First-principles data

r2SCAN+rVV10 gives PuHCl6 in C2/c a Pu magnetic moment of 3.20 Bohr magnetons. r2SCAN+U predicts that LiBa4Np3O12 (lithium barium neptunium oxide) in R-3, rhombohedral has a Np magnetic moment of 1.74 Bohr magnetons. r²SCAN predicts that MgNi4Cu in F-43m has a Ni magnetic moment of 0.44 Bohr magnetons. r2SCAN+rVV10 gives Na3La2CeS6 (sodium lanthanum cerium sulfide) in C2/m, monoclinic a Ce magnetic moment of 0.99 Bohr magnetons. r2SCAN+U+rVV10 gives KCuMnCl5 (potassium copper manganese chloride) in C2/c, monoclinic a Cu magnetic moment of -0.52 Bohr magnetons and a Mn magnetic moment of 4.36 Bohr magnetons. r²SCAN predicts that NbCo7 in Fm-3m has a Nb magnetic moment of -0.49 Bohr magnetons. r²SCAN predicts that CaLaCo4As4 (calcium lanthanum cobalt arsenide) in P4/mmm, tetragonal has a La magnetic moment of 0.04 Bohr magnetons and a Co magnetic moment of 0.95 Bohr magnetons. r²SCAN predicts that Ag2CuAlS4 (silver copper aluminum sulfide) in I-4, tetragonal has a Cu magnetic moment of 0.11 Bohr magnetons and a S magnetic moment of 0.05 Bohr magnetons. r2SCAN+U predicts that LaMnO3 (lanthanum manganese oxide) in P4/mbm, tetragonal has a Mn magnetic moment of 3.48 Bohr magnetons. In experiments on LaMnO3 (Pnma), the ordered moment is 3.87 μB (for Mn). r²SCAN predicts that GdYN2 (gadolinium yttrium nitride) in R-3m, rhombohedral has a Gd magnetic moment of 6.92 Bohr magnetons and a N magnetic moment of -0.06 Bohr magnetons. r²SCAN predicts that Ni2RhIr2 intermetallic in P-3m1, trigonal has a Ni magnetic moment of 0.82 Bohr magnetons, a Rh magnetic moment of -0.21 Bohr magnetons and an Ir magnetic moment of 0.13 Bohr magnetons. r2SCAN+rVV10 predicts that rock-salt EuS in Fm-3m has a Eu magnetic moment of 6.77 Bohr magnetons and a S magnetic moment of -0.07 Bohr magnetons. r²SCAN predicts that Fe3Ni3Al2 intermetallic in Pmmm, orthorhombic has an Al magnetic moment of -0.05 Bohr magnetons. r2SCAN+rVV10 predicts that BaCaPtAl intermetallic in R3m, rhombohedral has a Ba magnetic moment of 0.10 Bohr magnetons, a Ca magnetic moment of 0.03 Bohr magnetons and a Pt magnetic moment of 0.04 Bohr magnetons. r²SCAN predicts that Na3Ca2TcO6 in C2/m has a Tc magnetic moment of 1.12 Bohr magnetons. r2SCAN+U predicts that Ca2VF8 (calcium vanadium fluoride) in C2/m, monoclinic has a V magnetic moment of 0.77 Bohr magnetons.